formula  space group  system  measured  theory  volume per atom [Å³ per atom]
orthorhombic ZnGeN2  -  -  volume 11.40 Å³/atom (diffraction)  r²SCAN  11
rhombohedral NaCeTe2  R-3m, #166  -  -  r2SCAN+rVV10  34
tetragonal La2CoInSn  P4/mmm, #123  -  -  r²SCAN  27
monoclinic AuRhS2  P2/c, #13  -  -  MACE-MPA-0 (machine-learned potential)  19
cubic TiRuNiAl  F-43m, #216  -  -  r²SCAN  13
alpha-VIr  Cmmm  +1.2% uniaxial strain along [010]  unstrained VIr (Cmmm): volume 13.67 Å³/atom (diffraction)  r²SCAN  14
LaHfSbO5  P42mc  no spin  -  r2SCAN+rVV10  15
orthorhombic SrAg2GeS4  I222, #23  -  -  HISS+SOC  23
Hf3ZrC2S2  P-3m1  -  -  r²SCAN  15
SrCaSbF2  I4mm  -  -  r²SCAN  21
orthorhombic AgAu3In4O8  Imm2, #44  -  -  MACE-MPA-0 (machine-learned potential)  16
Na3Cr2ZrS6  C2/m  -  -  r²SCAN  19
cubic NiIn2  Fm-3m, #225  -  -  vdW-DF-cx  19
monoclinic Ba2Nb2O5N  Pm, #6  -  -  r²SCAN  14
10H-ZnS  -  (11-20) plane strained biaxially by +1.5%  unstrained ZnS (10-layer polytype, P63mc): volume 19.76 Å³/atom (diffraction)  PBEsol  20
CoMo3S8  P3m1  -  -  r²SCAN  18